Task: estimate the TPSS result for monoclinic ordered Hf0.5Ti0.5W2N in P2_1/m ((2+2) SL) (remark: doubtful: it includes the strain energy of another functional's geometry).
Answer: energy of formation -0.80 eV/atom

Task: estimate the r2SCAN+rVV10 result for triclinic RbGe2SbCl8 in P-1.
Answer: field gradient Vzz (Rb) -3.60 ×10²¹ V/m², field gradient's asymmetry (Rb) 0.34, quadrupole coupling size (Rb) 11.6 MHz, highest NQR line (Rb) 5.92 MHz, field gradient Vzz (Ge) -15.3 ×10²¹ V/m² and field gradient's asymmetry (Ge) 0.15

Q: What does r2SCAN+rVV10 give for orthorhombic Bi3Te in Pmm2?
A: The nearest neighbours (Bi–Bi) is 3.10 Å and the nearest neighbours (Bi–Te) is 3.23 Å.

Q: What does DFT (r2SCAN) give for monoclinic Na2Li2PtO4 in C2/m (remark: without LO-TO splitting)?
A: The top optical phonon is 601 cm-1.

Q: What does DFT (r2SCAN) give for Sc4PdCu3 in P4/mmm?
A: The states at the Fermi level is 0.68 per eV per atom.

Q: What does r2SCAN with spin–orbit coupling give for electrons in SrBi2O4 in C2/m?
A: The highest power factor over relaxation time (300 K) is 11 ×10¹⁰ W/(m K² s), the highest power factor over relaxation time (600 K) is 21 ×10¹⁰ W/(m K² s) and the highest power factor over relaxation time (900 K) is 30 ×10¹⁰ W/(m K² s).

Q: What does PET-OMat-S (machine-learned potential) give for tetragonal Li3BiSe4 in I-42m?
A: The volume is 26.6 Å³/atom.

Q: What does DFT (r2SCAN) give for orthorhombic MgFe6Ga6 in Immm?
A: The volume is 14.0 Å³/atom.

Q: What does r2SCAN with HSE06 band edges give for a Ni dopant on an Y site (Ni(Y)) in rock-salt yttrium(III) nitride in Fm-3m?
A: The unpaired electrons (charge -1) is 2.

Task: estimate the r2SCAN+rVV10 result for orthorhombic ZrO2 (110)/rhombohedral MgTiO3 (10-14).
Answer: work of separation 2.16 J/m², shortest distance across 1.95 Å and interface dipole -1.21 eV

Q: What does r2SCAN+rVV10 with HSE06 band edges give for hexagonal ThNi2 (10-11) on top of rhombohedral LaAlO3 (10-14) (remark: this method failed a lab check: a barrier's change between two metals on one substrate)?
A: The electron barrier is 1.03 eV and the hole barrier is 4.21 eV.

Task: estimate the TM result for CaYB2S6 in R-3 (at 1.5 GPa).
Answer: calculated band gap 0.00 eV

Task: estimate the DFT (PBEsol) result for cubic ordered Zr0.75Ti0.25O2 in P-43m (-1.6% (001) biaxial strain).
Answer: calculated smallest direct gap 3.484 eV

Q: What does r2SCAN+rVV10 shifted to the HSE06 gap give for tetragonal NaAlTe2 in I-42d?
A: The refractive index at long wavelengths is 2.37, the electronic permittivity is 5.61, the refractive index at 589 nm is 2.55, the birefringence at long wavelengths is 0.080, the birefringence at 589 nm is 0.078 and the Abbe number is 10.

Task: estimate the DFT (r2SCAN) result for tetragonal Ba2Pd3PtGa4 in P-4m2.
Answer: interband ε2 (0.5 eV) 90, interband ε2 (0.75 eV) 59, interband ε2 (1 eV) 34, interband ε2 (1.25 eV) 24, interband ε2 (1.5 eV) 23 and interband ε2 (2 eV) 11

Q: What does DFT (r2SCAN) give for Ba2PdZn4Ga3 in P-4m2?
A: The states at the Fermi level per eV per atom of its element (Ba 5d) is 0.60, the states at the Fermi level per eV per atom of its element (Pd 4d) is 0.23, the states at the Fermi level per eV per atom of its element (Zn 3d) is 0.013, the states at the Fermi level per eV per atom of its element (Ga 4s) is 0.034 and the states at the Fermi level per eV per atom of its element (Ga 4p) is 0.73.

Task: estimate the DFT (r2SCAN) result for orthorhombic CaFeOSe in Cmc2_1 (300 K).
Answer: lattice thermal conductivity 4.6 W/(m K), isotopically pure lattice thermal conductivity 4.7 W/(m K), lattice thermal conductivity in 100 nm grains 3.1 W/(m K), lattice thermal diffusivity 2.4 mm²/s, isochoric heat capacity 1.95 MJ/(m³ K) and heat capacity weighted anharmonic linewidth percent of frequency 1.7

Q: What does DFT (r2SCAN) give for BaEu in P4/nmm?
A: The volume is 54.8 Å³/atom.

Task: estimate the r2SCAN+rVV10 result for the (10-11) surface plane of rhombohedral Ta7Cr6 in R-3m (4.2 Å thick).
Answer: work function 3.99 eV

Q: What does DFT (r2SCAN) give for rhombohedral BaPdAg2In4 in R-3m?
A: The field gradient Vzz (Ba) is -0.36 ×10²¹ V/m², the field gradient's asymmetry (Ba) is 0.00, the quadrupole coupling size (Ba) is 2.06 MHz, the highest NQR line (Ba) is 1.03 MHz, the field gradient Vzz (Pd) is -1.67 ×10²¹ V/m² and the field gradient's asymmetry (Pd) is 0.00.

Q: What does DFT (r2SCAN) give for hexagonal Cs3B6H12S4Br in P6_3mc?
A: The quadrupole coupling size (Br) is 3.47 MHz and the highest NQR line (Br) is 1.73 MHz.

Task: estimate the SevenNet-l3i5 (machine-learned potential) result for 2H-silver aluminium oxide.
Answer: volume 11.4 Å³/atom
Measurements on it find a volume of 11.09 Å³/atom (diffraction).

Q: What does DFT (r2SCAN) give for BeGaAlSe4 in I-4?
A: The mean electron mass is 0.22 m_e.

Q: What does r2SCAN+U give for YbV(AsO4)2 in C2/m?
A: The field gradient Vzz (V) is 5.92 ×10²¹ V/m², the field gradient's asymmetry (V) is 0.51, the quadrupole coupling size (V) is 7.45 MHz, the highest NQR line (V) is 1.55 MHz, the field gradient Vzz (As) is -4.79 ×10²¹ V/m² and the field gradient's asymmetry (As) is 0.01.